rigid-ion Morse (force field) predicts that the scandium titanium oxide Sc4TiO8 [No. 12] (remark: doubtful: it relaxed to a cell whose proportions differ from the given one's by over 8%) has a volume of 13 Å³ per atom.

SevenNet-l3i5 (machine-learned potential) gives the Hf-Ru-Cu compound Hf2RuCu [No. 225] a volume of 17 Å³ per atom.

r²SCAN+rVV10 gives Cs2AgICl6 [No. 139] a volume of 33 Å³ per atom.

HSE06 predicts that cubic zinc peroxide (+2% biaxial strain in the (001) plane) has a volume of 10 Å³ per atom.

PET-OMat-S (machine-learned potential) gives Ti3IrNi3Si5 [R3m] (+2% biaxial strain in the (0001) plane) a volume of 15 Å³ per atom.

HSE06 predicts that ordered Nb0.5Ta1.5Si [No. 42] has a volume of 16 Å³ per atom.

MS-PBEl gives LaScCo4Ni2C2 [No. 139] a volume of 12 Å³ per atom.

r2SCAN gives the Sc-Rh-Al compound ScRh2Al [No. 123] a volume of 15 Å³ per atom.

r²SCAN+rVV10 predicts that ZrSnSe3 [C2/m] has a volume of 29 Å³ per atom.

r2SCAN predicts that the Co-Pd-Zn compound CoPdZn2 [No. 139] has a volume of 13 Å³ per atom.

optB88-vdW predicts that sellaite (magnesium fluoride) has a volume of 11 Å³ per atom. Experimentally, it has a volume of 10.88 Å³/atom (diffraction).

r2SCAN predicts that Pr2Mn3CoGe4 [P-4m2] has a volume of 19 Å³ per atom.

MACE-MPA-0 (machine-learned potential) predicts that Ni3In2Se2 [R-3m] (+2% biaxial strain in the (0001) plane) has a volume of 18 Å³ per atom.

MACE-MPA-0 (machine-learned potential) predicts that the barium vanadium oxide Ba2VO4 [No. 139] (+1% biaxial strain in the (100) plane) has a volume of 16 Å³ per atom.

r2SCAN predicts that the titanium niobium carbide TiNb5C6 [No. 12] has a volume of 11 Å³ per atom.

r²SCAN+U predicts that BiCrTeO6 [No. 163] has a volume of 13 Å³ per atom.

LDA gives TlInSeBr6 [No. 82] a volume of 28 Å³ per atom.

r²SCAN+rVV10 gives the potassium platinum sulfide K2PtS15 [No. 9] a volume of 25 Å³ per atom. As measured, it has a volume of 27.53 Å³/atom (diffraction).

PBEsol predicts that strontium arsenide [No. 43] has a volume of 36 Å³ per atom.

EAM (force field) gives the W-Ni compound WNi7 [No. 187] (+1.5% uniaxial strain along [1-100]) a volume of 12 Å³ per atom.

LDA gives the cobalt palladium zinc nitride CoPdZn2N [No. 123] a volume of 12 Å³ per atom.

LDA gives ordered GaTe0.5Se0.5 [No. 186] (+1.6% biaxial strain in the (0001) plane) a volume of 27 Å³ per atom.

r²SCAN+rVV10 gives the nickel indium antimonide Ni2InSb3 [No. 4] a volume of 21 Å³ per atom.

r2SCAN gives MgPtMoO6 [P-1] a volume of 11 Å³ per atom.